DFT results

At the PBE level, cubic BaSnO3 (Pm-3m) (at 10 GPa) shows a lowest optical phonon at the zone centre (negative if imaginary) of 136.6 cm⁻¹, a mean linear thermal expansion coefficient at 300 K of 6.954 10⁻⁶/K, a mean Grüneisen parameter at 300 K of 1.558, a heat capacity at constant pressure at 300 K of 103.45 J/(mol K) and an entropy at 298.15 K of 121.95 J/(mol K). In experiments on BaSnO3 (cubic, Pm-3m) at ambient pressure, the linear thermal expansion coefficient is 9.3 10⁻⁶/K (ceramic, 300 to 1773 K, about 95% dense, dilatometry).
At the PBEsol level, lanthanum(III) sulfide (La$_{2}$S$_{3}$) (P-3m1, no. 164) shows a lowest optical phonon at the zone centre (negative if imaginary) of 79.83 cm⁻¹, a mean linear thermal expansion coefficient at 300 K of 11.27 10⁻⁶/K, a mean Grüneisen parameter at 300 K of 1.252, a heat capacity at constant pressure at 300 K of 118.30 J/(mol K) and an entropy at 298.15 K of 173.15 J/(mol K). Experimentally, La2S3 (Ce2S3 type, I-43d) has a standard entropy of 39.43 cal/(mol K) (298 K). Experimentally, La2S3 (phase not stated) has a linear thermal expansion coefficient of 9.9 10⁻⁶/K (300 to 1350 K, dilatometry) and a heat capacity of 28.894 cal/(mol K) (298 K).
At the PET-OMAD-S (machine-learned potential) level, Cd$_{3}$Se$_{2}$Te (P-3m1, no. 164) shows a lowest optical phonon at the zone centre (negative if imaginary) of 41.78 cm⁻¹, a mean linear thermal expansion coefficient at 300 K of 21.78 10⁻⁶/K, a mean Grüneisen parameter at 300 K of 2.370, a heat capacity at constant pressure at 300 K of 153.84 J/(mol K) and an entropy at 298.15 K of 287.22 J/(mol K).
According to PET-OMAD-S (machine-learned potential), ZnKSb (P6$_{3}$/mmc, no. 194) has a lowest optical phonon at the zone centre (negative if imaginary) of 37.70 cm⁻¹, a mean linear thermal expansion coefficient at 300 K of 26.21 10⁻⁶/K, a thermal expansion coefficient across the c axis at 300 K of 7.036 10⁻⁶/K, a thermal expansion coefficient along the c axis at 300 K of 64.55 10⁻⁶/K, a mean Grüneisen parameter at 300 K of 1.369 and a heat capacity at constant pressure at 300 K of 75.06 J/(mol K).
According to PBEsol, corundum-type gallia (Ga2O3) (under 6 GPa pressure) has a lowest optical phonon at the zone centre (negative if imaginary) of 159.1 cm⁻¹, a mean linear thermal expansion coefficient at 300 K of 5.887 10⁻⁶/K, a mean Grüneisen parameter at 300 K of 1.332, a heat capacity at constant pressure at 300 K of 92.90 J/(mol K) and an entropy at 298.15 K of 80.90 J/(mol K). As measured, Ga2O3 (rhombic) at ambient pressure has a heat capacity of 92.1 J/(mol K) (298 K). As measured, Ga2O3 (α (corundum), R-3c) at ambient pressure has a linear thermal expansion coefficient of 11 10⁻⁶/K (powder, along c). As measured, Ga2O3 (β, C2/m) at ambient pressure has a standard entropy of 20.31 cal/(mol K) (298 K).
At the PET-OMAD-S (machine-learned potential) level, fluorite-type lutetium dihydride (LuH2) (Fm-3m, no. 225) shows a lowest optical phonon at the zone centre (negative if imaginary) of 995.5 cm⁻¹, a mean linear thermal expansion coefficient at 300 K of -0.088 10⁻⁶/K, a mean Grüneisen parameter at 300 K of -0.017, a heat capacity at constant pressure at 300 K of 30.72 J/(mol K) and an entropy at 298.15 K of 40.02 J/(mol K).
At the PBEsol level, monoclinic zirconium oxide (ZrO2) shows a lowest optical phonon at the zone centre (negative if imaginary) of 106.3 cm⁻¹, a mean linear thermal expansion coefficient at 300 K of 5.613 10⁻⁶/K, a mean Grüneisen parameter at 300 K of 1.067, a heat capacity at constant pressure at 300 K of 56.91 J/(mol K) and an entropy at 298.15 K of 50.25 J/(mol K). Experiment gives ZrO2 (P21/c) a linear thermal expansion coefficient of 7.72 10⁻⁶/K (monoclinic, 298 to 1323 K), a heat capacity of 56.1 J/(mol K) (baddeleyite, 298 K) and a standard entropy of 12.03 cal/(mol K) (α, 298 K).
According to PBEsol, TaIrCo2 (P4/mmm) has a lowest optical phonon at the zone centre (negative if imaginary) of 127.4 cm⁻¹, a mean linear thermal expansion coefficient at 300 K of 7.045 10⁻⁶/K, a mean Grüneisen parameter at 300 K of 2.013, a heat capacity at constant pressure at 300 K of 96.84 J/(mol K) and an entropy at 298.15 K of 123.36 J/(mol K).
According to PBEsol, Al$_{2}$CuPt (P2/m, no. 10) has a lowest optical phonon at the zone centre (negative if imaginary) of 106.5 cm⁻¹, a mean linear thermal expansion coefficient at 300 K of 13.30 10⁻⁶/K, a mean Grüneisen parameter at 300 K of 2.265, a heat capacity at constant pressure at 300 K of 95.16 J/(mol K) and an entropy at 298.15 K of 125.88 J/(mol K).
According to PET-OMAD-S (machine-learned potential), Bi$_{2}$LuO$_{4}$Cl (P4/mmm, no. 123) has a lowest optical phonon at the zone centre (negative if imaginary) of 74.96 cm⁻¹, a mean linear thermal expansion coefficient at 300 K of 14.49 10⁻⁶/K, a mean Grüneisen parameter at 300 K of 1.314, a heat capacity at constant pressure at 300 K of 174.88 J/(mol K) and an entropy at 298.15 K of 216.00 J/(mol K).
According to PBEsol, AlGa$_{2}$InAs$_{4}$ (P-4m2, no. 115) has a lowest optical phonon at the zone centre (negative if imaginary) of 50.82 cm⁻¹, a mean linear thermal expansion coefficient at 300 K of 5.407 10⁻⁶/K, a mean Grüneisen parameter at 300 K of 0.671, a heat capacity at constant pressure at 300 K of 185.60 J/(mol K) and an entropy at 298.15 K of 266.64 J/(mol K).
At the PBEsol level, C15 Ni$_{2}$Hf (Fd-3m, no. 227) shows a lowest optical phonon at the zone centre (negative if imaginary) of 88.06 cm⁻¹, a mean linear thermal expansion coefficient at 300 K of 12.51 10⁻⁶/K, a mean Grüneisen parameter at 300 K of 2.463, a heat capacity at constant pressure at 300 K of 73.68 J/(mol K) and an entropy at 298.15 K of 107.40 J/(mol K).
At the PET-OMAD-S (machine-learned potential) level, α-lithium iodate (LiIO3) shows a lowest optical phonon at the zone centre (negative if imaginary) of 135.8 cm⁻¹, a mean linear thermal expansion coefficient at 300 K of 25.29 10⁻⁶/K, a thermal expansion coefficient across the c axis at 300 K of 22.02 10⁻⁶/K, a thermal expansion coefficient along the c axis at 300 K of 31.83 10⁻⁶/K, a mean Grüneisen parameter at 300 K of 1.077 and a heat capacity at constant pressure at 300 K of 101.50 J/(mol K). Measurements on it find a linear thermal expansion coefficient of 48 10⁻⁶/K (single crystal, along c), a linear thermal expansion coefficient of 28 10⁻⁶/K (in the basal plane), a linear thermal expansion coefficient of 48 10⁻⁶/K (along c, 298 K) and a heat capacity of 106 J/(mol K) (hexagonal).
At the PET-OMAD-S (machine-learned potential) level, Ga$_{2}$CoRu (P4/mmm, no. 123) shows a lowest optical phonon at the zone centre (negative if imaginary) of 143.0 cm⁻¹, a mean linear thermal expansion coefficient at 300 K of 11.37 10⁻⁶/K, a mean Grüneisen parameter at 300 K of 2.096, a heat capacity at constant pressure at 300 K of 95.32 J/(mol K) and an entropy at 298.15 K of 121.68 J/(mol K).
According to PET-OMAD-S (machine-learned potential), ThCr2Si2-type Co$_{2}$LaSi$_{2}$ (I4/mmm, no. 139) has a lowest optical phonon at the zone centre (negative if imaginary) of 146.2 cm⁻¹, a mean linear thermal expansion coefficient at 300 K of 13.78 10⁻⁶/K, a mean Grüneisen parameter at 300 K of 2.147, a heat capacity at constant pressure at 300 K of 112.70 J/(mol K) and an entropy at 298.15 K of 128.50 J/(mol K).
At the PBEsol level, VTa$_{2}$N$_{3}$ (P-6m2, no. 187) shows a lowest optical phonon at the zone centre (negative if imaginary) of 133.6 cm⁻¹, a mean linear thermal expansion coefficient at 300 K of 4.446 10⁻⁶/K, a thermal expansion coefficient across the c axis at 300 K of 4.756 10⁻⁶/K, a thermal expansion coefficient along the c axis at 300 K of 3.826 10⁻⁶/K, a mean Grüneisen parameter at 300 K of 1.556 and a heat capacity at constant pressure at 300 K of 109.44 J/(mol K).